formula	space group	system	observed	theory	remark	formation energy [eV per atom]
BaCu2GeS3Se	P1	-	-	vdW-DF-cx	doubtful: it includes the strain energy of another functional's geometry	-0.88
orthorhombic AgPtSe<sub>4</sub>	Imma	-	-	r2SCAN+rVV10	-	-0.16
RaAl(BO3)F2	P63/m	-	-	DFT-r2SCAN	-	-3.42
trigonal NiCo<sub>4</sub>Pd	P3m1	-	-	DFT-r2SCAN	-	0.04
B6P	Cmcm	-	B6P (R-3m): formation enthalpy = -129.7 kJ/mol (298 K, from white phosphorus; uncertainty up to 25 kcal/mol; assumed Debye temperature used, vapour equilibrium)	DFT-r2SCAN	-	-0.32
zinc-blende HgSe	-	-	formation enthalpy = -59 kJ/mol (cubic)	DFT-PBE	-	-0.21
orthorhombic BaYGaO<sub>4</sub>	Pnma	ISPIN = 1	-	r2SCAN+U	-	-3.10
Ta2AsP	Imm2	Imm2 order with 17% unlike pairs	-	DFT (LDA)	doubtful: it includes the strain energy of another functional's geometry	-0.79
orthorhombic CaPd<sub>2</sub>Ag<sub>10</sub>	Fmmm	-	-	DFT-r2SCAN	-	-0.11
Ag2CdPdF6	C2/m	-	-	DFT-r2SCAN	-	-1.60
orthorhombic Ag₂CeS₃	Cmmm, no. 65	-	-	DFT-r2SCAN	-	-1.07
cubic VCoAs	F-43m	-	-	DFT-r2SCAN	-	-0.38
6H-Ba<sub>3</sub>Cr<sub>2</sub>MoO<sub>9</sub>	-	-	-	r2SCAN+U	-	-2.74
cubic CrMnRhGe	F-43m	-	-	DFT-r2SCAN	-	-0.35
Ni2HfGa	Fm-3m	-	-	MS2	-	-0.54
tetragonal YFe<sub>2</sub>B<sub>2</sub>	I4/mmm	-	-	DFT-r2SCAN	-	-0.34
tetragonal CrFeNi<sub>8</sub>	P4/n	superlattice with a 2 + 2 repeat	-	DFT-PBEsol	doubtful	-0.02
rhombohedral Y<sub>2</sub>TeS	R-3m	-	-	DFT-HSE06	-	-1.89
C13H15NO	P-1	-	-	r2SCAN+rVV10	-	-0.16
tetragonal AgPd<sub>5</sub>InSb	I4mm	-	-	DFT-r2SCAN	-	-0.32
Ba3PbSbSe2Br	Immm	-	-	DFT-HSE06	-	-1.60
monoclinic Cu<sub>2</sub>Si<sub>2</sub>O<sub>5</sub>	P2<sub>1</sub>	-	-	DFT-r2SCAN	-	-2.09
rhombohedral As<sub>2</sub>Se<sub>3</sub>	R-3m	-	As2Se3 (P21/c): formation enthalpy = -86.11 kJ/mol, or -0.1785 eV/atom (powder, 298.15 K, fluorine combustion calorimetry)	r2SCAN+rVV10	-	-0.10
rhombohedral Ta<sub>2</sub>Ru<sub>3</sub>Ge<sub>2</sub>	R3m	-	-	DFT-r2SCAN	-	-0.47